{"formula": "CaMgSbI", "case": "Ca-site Ag in a sheet, 1 in 8", "xc": "PBEsol", "lattice parameter along the a axis [Å]": 4.584, "geometric thickness (center to center of the outermost atoms) [Å]": 11.06, "ΔA_atom/A_atom [%]": -0.301}
{"formula": "perovskite dysprosium orthoferrite", "xc": "r2SCANh", "lattice parameter along the a axis [Å]": 5.583, "unit-cell parameter b [Å]": 7.580, "unit-cell parameter c [Å]": 5.254, "lab value": "a = 5.596, b = 7.629, c = 5.301 Å (293 K, diffraction, on the paper's own axes)"}